## intermetallic SrNi3Zn9 (C2/m, No. 12)
r²SCAN results
cell volume per atom: 14.6 Å³ per atom

## molybdenum telluride (MoTe2) (P-6m2, No. 187)
rVV10 results
cell volume per atom: 29.0 Å³ per atom
measured: MoTe2 (P63/mmc): volume = 24.96 Å³/atom (diffraction)

## zirconium oxide (ZrO2) (R-3m, No. 166)
HSE06+D3(BJ) results
cell volume per atom: 13.0 Å³ per atom
measured: ZrO2 (P21/c): volume = 11.74 Å³/atom (diffraction)

## scandium bismuth phosphide (Sc2BiP) (R-3m, No. 166)
r²SCAN results
cell volume per atom: 22.6 Å³ per atom

## B4NP2As (Pmm2, No. 25)
vdW-DF3-opt2 results
cell volume per atom: 14.6 Å³ per atom

## LaNi3In2 (P6/mmm)
r²SCAN results
cell volume per atom: 18.0 Å³ per atom

## KYFeCl6 (C2)
r²SCAN+U+rVV10 results
cell volume per atom: 28.3 Å³ per atom

## LiGeNO (Pmmn)
BLYP results
cell volume per atom: 9.7 Å³ per atom

## calcium cobalt carbide (Ca3CoC4) (C2/m, No. 12), (100) plane strained biaxially by -1%
HSE06 results
cell volume per atom: 15.2 Å³ per atom

## calcium platinum antimonide (Ca2PtSb2) (C2/m, No. 12)
r²SCAN+rVV10 results
cell volume per atom: 25.3 Å³ per atom

## Cr5B2P (I4/mcm, No. 140)
r²SCAN results
cell volume per atom: 10.1 Å³ per atom

## intermetallic Nd3Ni2Al5 (P4/mbm, No. 127)
r²SCAN+rVV10 results
cell volume per atom: 19.9 Å³ per atom

## Fe2OCl4 (C2/m, No. 12)
r²SCAN+U+rVV10 results
cell volume per atom: 20.4 Å³ per atom

## Ba3V1.3Nb0.7O8 (R-3m, No. 166), chemically disordered alloy
r²SCAN results
cell volume per atom: 16.4 Å³ per atom

## intermetallic Zr4RuCu (Cmmm, No. 65)
r²SCAN results
cell volume per atom: 19.2 Å³ per atom

## Lu2SbTe (Fd-3m, No. 227)
PBEsol results
cell volume per atom: 26.9 Å³ per atom

## ScIr3 (I4/mmm)
r²SCAN results
cell volume per atom: 15.1 Å³ per atom

## K6ZnF12 (R-3)
r²SCAN results
cell volume per atom: 18.3 Å³ per atom

## intermetallic Hf5Ir (C2/m, No. 12)
LDA results
cell volume per atom: 19.0 Å³ per atom

## palladium platinum germanide (PdPt3Ge8) (Pm-3m, No. 221)
r²SCAN results
cell volume per atom: 18.2 Å³ per atom

## barium iron tantalum oxide (Ba2FeTaO6) (P4/mmm, No. 123), ordering with P4/mmm symmetry, 67% of pairs unlike
PBEsol results
remark: not the ground state
cell volume per atom: 13.2 Å³ per atom

## V2O5H (C2/m, No. 12)
r²SCAN+U results
cell volume per atom: 11.7 Å³ per atom

## Rb2Cd2F4BrCl (I4mm), at 2 GPa
MACE-MPA-0+D3(BJ) (machine-learned potential) results
cell volume per atom: 21.6 Å³ per atom

## Ge2SeS (R3m, No. 160)
r²SCANh results
cell volume per atom: 27.5 Å³ per atom

## calcium gallium antimonide (Ca11GaSb9) (Iba2, No. 45)
r²SCAN+rVV10 results
cell volume per atom: 29.1 Å³ per atom

## intermetallic Ba12PdAu5 (C2/m, No. 12)
r²SCAN+rVV10 results
cell volume per atom: 47.4 Å³ per atom

## Mg2Ge3O8 (C2/m)
r²SCAN+rVV10 results
cell volume per atom: 10.2 Å³ per atom

## Bi4Mg4Na2KCs (I4mm, No. 107)
PET-MAD-S 1.6+D3(BJ) (machine-learned potential) results
cell volume per atom: 32.8 Å³ per atom

## Mo4Se5STe2 (P1, No. 1)
r²SCAN+D3(BJ) results
cell volume per atom: 21.5 Å³ per atom

## strontium tantalum vanadium oxide (Sr4Ta3VO12) (Im-3m, No. 229)
r²SCAN results
cell volume per atom: 12.9 Å³ per atom

## iron cobalt silicide (Fe6CoSi) (R-3m, No. 166)
r²SCAN results
cell volume per atom: 11.4 Å³ per atom

## Mg2PbSiBi4 (I-4)
PBEsol results
cell volume per atom: 35.7 Å³ per atom